monoclinic Ga₂ZnTe₂Se₂ [C2]; r2SCAN+rVV10; volume 27 Å³ per atom
tetragonal BiCu₄Sr₂Sb₃ [P4̄m2]; r²SCAN; volume 23 Å³ per atom
tetragonal AlGa [P4/nmm]; r²SCAN; volume 17 Å³ per atom
tetragonal Pt₄Mo [I4/m], biaxially strained by +1% in the (001) plane; MEAM (force field); volume 15 Å³ per atom
triclinic TcLiNa₃O₅ [P1̄]; r²SCAN; volume 11 Å³ per atom
monoclinic AlCoFe₂Sc₂ [C2/m], biaxially strained by +2% in the (100) plane; PBEsol; volume 14 Å³ per atom
tetragonal lead scandium tantalum oxide [P4/mmm]; PBEsol; volume 13 Å³ per atom
monoclinic HfSc₂Te₄ [C2/m]; r2SCAN+rVV10; volume 28 Å³ per atom
Pd5CuZn3 [P-31m]; r²SCAN; volume 14 Å³ per atom
hexagonal SrLiP [P6̄m2], biaxially strained by -1.2% in the (112̄0) plane; PBEsol; volume 21 Å³ per atom
monoclinic WMo₂Se₆ [C2/m]; r2SCAN+rVV10; volume 22 Å³ per atom
monoclinic Au₄MnHf [C2/m]; HSE06; volume 18 Å³ per atom
Nb4TaC2N3 [P-6m2]; MACE-MPA-0 (machine-learned potential); volume 11 Å³ per atom
cubic Sr₃BaTe₄ [Pm3̄m]; PBEsol; volume 38 Å³ per atom
monoclinic Co₅KS₈ [C2/m]; r²SCAN; volume 16 Å³ per atom
tetragonal Sn₃Cd₂ZnO₆ [P4mm], P = 4 GPa; rev-vdW-DF2; volume 15 Å³ per atom
Cl [Cmce], at 1.5 GPa; LDA (remark: doubtful: it relaxed to a cell whose proportions differ from the given one's by over 8%); volume 21 Å³ per atom [expt.: Cl (Cmce) at ambient pressure: volume = 28.86 Å³/atom (113 K, diffraction)]
orthorhombic Au₃Nb [Pmmn]; HSE06; volume 17 Å³ per atom
PrNiSb [F-43m]; r2SCAN+rVV10; volume 23 Å³ per atom
triclinic CuNaCl₃ [P1̄]; r2SCAN+U+rVV10; volume 22 Å³ per atom
tetragonal Mn₄VNb₅ [P4/mmm]; r²SCAN; volume 15 Å³ per atom
tetragonal GaInLi₂Te₄ [I4̄]; PBEsol; volume 31 Å³ per atom
trigonal AlCuCoHf [P3̄m1]; r²SCAN; volume 15 Å³ per atom
ceria (CeO2) [Fm-3m]; r2SCAN+rVV10; volume 13 Å³ per atom [expt.: volume = 13.19 Å³/atom (295 K, diffraction)]